## orthorhombic Ta$_4$BTe in Cmcm
PBE results
net magnetic moment: 0.00 μB per atom

## tetragonal ThSbTe in P4/nmm
r2SCAN+D4 results
net magnetic moment: 0.00 μB per atom

## Na2ZnCl4 in Pnma
r2SCAN+rVV10 results
net magnetic moment: 0.00 μB per atom

## NaRhI4 in P2/c
r2SCAN+rVV10 results
net magnetic moment: 0.00 μB per atom

## tetragonal Mn$_6$PtGa in P4/mmm
r2SCAN results
net magnetic moment: 0.08 μB per atom

## cubic Ti$_3$InO in Pm$\bar{3}$m
PBE results
net magnetic moment: 0.32 μB per atom

## tetragonal PbF$_4$ in I4$_1$22
PBE results
net magnetic moment: 0.00 μB per atom

## tetragonal MnAu$_2$O$_4$ in I4$_1$/a
r2SCAN+U results
net magnetic moment: 0.00 μB per atom

## tetragonal YCoN$_2$ in I$\bar{4}$2d
r2SCAN results
net magnetic moment: 0.00 μB per atom

## orthorhombic KCu$_2$BeS$_3$ in Pmm2
r2SCAN results
net magnetic moment: 0.00 μB per atom

## trigonal CuTiSbTe$_2$ in P$\bar{3}$m1
r2SCAN+D4 results
net magnetic moment: 0.00 μB per atom

## CaCoRu2Si2 in Cmmm
r2SCAN results
net magnetic moment: 0.00 μB per atom

## rhombohedral AgBiS$_2$ in R$\bar{3}$m
r2SCAN+D4 results
net magnetic moment: 0.00 μB per atom

## NbBeSi in P4/nmm
PBE results
net magnetic moment: 0.00 μB per atom

## orthorhombic CoMoCl$_5$ in Cmcm
r2SCAN+U results
net magnetic moment: 0.00 μB per atom

## CsPbBr2Cl in Pnma
PBEsol results
net magnetic moment: 0.00 μB per atom

## rhombohedral LiVMoO$_6$ in R3
r2SCAN results
net magnetic moment: 0.00 μB per atom

## orthorhombic Sc(CN$_2$)Cl in Pmma
r2SCAN results
net magnetic moment: 0.00 μB per atom

## YC2 in P42/mnm
PBE results
net magnetic moment: 0.00 μB per atom

## C4H10O3Se3 in P1
r2SCAN+D3 results
net magnetic moment: 0.00 μB per atom

## cubic Be$_7$B in Fm$\bar{3}$m
r2SCAN results
net magnetic moment: 0.00 μB per atom

## tetragonal AgAlSi$_2$P$_4$ in I$\bar{4}$2m
r2SCAN+rVV10 results
net magnetic moment: 0.00 μB per atom

## tetragonal Mn$_6$SnGeC$_2$ in P4/mmm, +1% uniaxial strain along [001]
PBE results
net magnetic moment: 0.65 μB per atom
measured: unstrained MnSn0.166667Ge0.166667C0.333333 (alloy, Pm-3m): saturation moment per atom = 0.144 μB (1.8 K, isothermal magnetization M(H))

## orthorhombic Bi$_2$ZnO$_4$ in I222
r2SCAN results
net magnetic moment: 0.00 μB per atom

## Ba2CeReO6 in No. 12
r2SCAN+U results
net magnetic moment: 0.00 μB per atom

## tetragonal TiGeSb in P4/nmm
r2SCAN results
net magnetic moment: 0.00 μB per atom

## PtSeS in F-43m
r2SCAN+rVV10 results
net magnetic moment: 0.00 μB per atom

## tetragonal LaMnTl in P4/nmm
r2SCAN results
net magnetic moment: 0.00 μB per atom

## tetragonal YZrSb in P4/nmm
r2SCAN+rVV10 results
remark: the magnetic order is undecided
net magnetic moment: 0.17 μB per atom

## tetragonal Na$_6$Li$_4$Cr$_5$F$_{24}$ in I4$_1$/a
r2SCAN+U results
remark: the magnetic order is undecided
net magnetic moment: 0.41 μB per atom

## orthorhombic ReNiRu$_2$ in Cmcm
r2SCAN results
net magnetic moment: 0.00 μB per atom

## orthorhombic NaGa(SeO$_3$)$_2$ in Pnma
r2SCAN results
net magnetic moment: 0.00 μB per atom